Calculated properties

- Cu2GeSb2S6 (space group I-42m): optB86b-vdW volume 24.1 Å³/atom
- YScSe3 (space group R3c): r²SCAN+rVV10 volume 26.1 Å³/atom
- MoHf2S6 (space group R-3): r²SCAN+rVV10 volume 21.1 Å³/atom
- Ge2Te3 (space group P-31m): r²SCAN volume 30.8 Å³/atom
- rhombohedral LaAlO3 (space group R-3c): HSE06 volume 10.8 Å³/atom; vs experiment: volume 11.05 Å³/atom (diffraction)
- Y2Fe (space group C2/m): r²SCAN volume 25.9 Å³/atom
- SrRh6Sn6 (space group Immm): r²SCAN volume 18.7 Å³/atom
- TlCrO3 (space group Pnma): r²SCAN+U volume 11.1 Å³/atom
- C14H20O2 (space group P21/c): r²SCAN+rVV10 volume 8.7 Å³/atom
- Rb2(SH)I (space group P21/m): r²SCAN+rVV10 volume 34.6 Å³/atom
- YAG (Y3Al5O12) (space group Ia-3d): r²SCAN+D4 volume 10.8 Å³/atom; vs experiment: volume 10.83 Å³/atom (diffraction)
- ZrPt2S2Te4 (space group P3m1), (0001) biaxial strain, ε = +2.25%: r²SCAN+rVV10+SOC volume 24.6 Å³/atom
- V5Fe6Ni (space group Immm): r²SCAN volume 12.4 Å³/atom
- Cu2SiSe1.875S1.125 (space group Cc), disordered solid solution: r²SCAN volume 19.4 Å³/atom
- PdNiSn2 (space group P4/mmm): PBEsol volume 16.9 Å³/atom
- Zr4Sn3SiTe4 (space group P-42m): r²SCAN volume 23.7 Å³/atom
- Hf2CAs (space group P63/mmc): r²SCAN volume 15.8 Å³/atom
- AgGeAs (space group C2): r²SCAN+rVV10 volume 21.4 Å³/atom
- BaMnSO (space group P21/m), (010) biaxial strain, ε = +1%: r²SCAN+rVV10 volume 20.1 Å³/atom
- BeCdSe2 (space group P-4m2), (001) biaxial strain, ε = +0.5%: PET-MAD-S 1.6+D3(BJ) (machine-learned potential) volume 22.1 Å³/atom
- Rb2BaCdP2 (space group Pmc21): r²SCAN+rVV10 volume 31.0 Å³/atom
- Nb3P2 (space group P4/mbm): MACE-MPA-0 (machine-learned potential) volume 15.0 Å³/atom
- SO2 (sulfur(IV) oxide) (space group P42/mnm): LDA volume 9.9 Å³/atom; vs experiment: SO2 (Aea2): volume 18.45 Å³/atom (143 K, diffraction)
- Ir3PtPd3Al (space group C2/c): PET-OMat-S (machine-learned potential) volume 14.8 Å³/atom
- LiHCl2 (space group Cm): r²SCAN+rVV10 volume 19.1 Å³/atom
- CaRhGe2 (space group Cmcm): r²SCAN volume 19.8 Å³/atom
- Pb4MnSe2Te3 (space group I4mm): MACE-MPA-0 (machine-learned potential) (remark: not the ground state) volume 31.4 Å³/atom
- Pd5In (space group P-6m2): PET-MAD-S 1.6 (machine-learned potential) volume 15.9 Å³/atom
- TiRh5 (space group Cmmm), -2% uniaxial strain along [001]: PET-MAD-S 1.6 (machine-learned potential) volume 13.9 Å³/atom
- BaPtAuAs2 (space group P4/nmm): r²SCAN volume 21.9 Å³/atom
- CuMnS2 (space group P63/mmc): PBEsol volume 15.7 Å³/atom
- Nb2Si (space group I4/mcm): r²SCAN volume 16.3 Å³/atom